DFT results

Q: What does HSE06 give for sulvanite-type Cu$_{3}$TaS$_{4}$?
A: The calculated minimum direct band gap is 3.44 eV and the calculated band gap including spin-orbit coupling is 2.89 eV.
Experiment gives Cu3TaS4 (P-43m) a band gap of 2.83 eV (powder, optical spectroscopy).

Q: What does r²SCAN give for AlCmO$_{3}$ in #167?
A: The nearest-neighbour bond length d(Al–O) is 1.90 angstrom and the minimum Cm–O interatomic distance is 2.37 angstrom.

Q: What does r²SCAN give for Ba$_{2}$AuGe in #11?
A: The Ba 5d projected DOS at the Fermi level (states/eV per Ba atom) is 0.62, the Au 5d projected DOS at the Fermi level (states/eV per Au atom) is 0.077, the Ge 4s projected DOS at the Fermi level (states/eV per Ge atom) is 0.030 and the Ge 4p projected DOS at the Fermi level (states/eV per Ge atom) is 0.67.

Task: estimate the r²SCAN+rVV10 result for C$_{15}$H$_{12}$AgF$_{3}$N$_{4}$O$_{3}$S in #2.
Answer: formation energy relative to the convex hull 295 meV per atom, cohesive energy per atom 4.94 eV per atom and calculated density 1.91 g/cm^3

Q: What does r²SCAN give for the (100) surface of Sc3ZrN4 in Pm-3m?
A: The surface energy γ is 1.47 J m-2.

Q: What does HSE06 + SOC give for electrons in La4NiO8 in Cmmm?
A: The S (300 K, doping 1e+18 cm⁻³) is -662 μV/K, the S (300 K, doping 1e+19 cm⁻³) is -464 μV/K, the S (300 K, doping 1e+20 cm⁻³) is -272 μV/K and the S (300 K, doping 1e+21 cm⁻³) is -102 μV/K.

Task: estimate the r²SCAN result for CuInSeS in #24 (absolute temperature 300 K).
Answer: κ$_{L}$,a 6.5 W/mK, lattice thermal conductivity along [010] 6.4 W/mK and lattice part of the thermal conductivity along c 6.1 W/mK

Q: What does r²SCAN give for Pu$_{2}$Au$_{3}$Al$_{4}$Si$_{2}$ in #65?
A: The V$_{zz}$(Si) is 2.77 ×10²¹ V/m².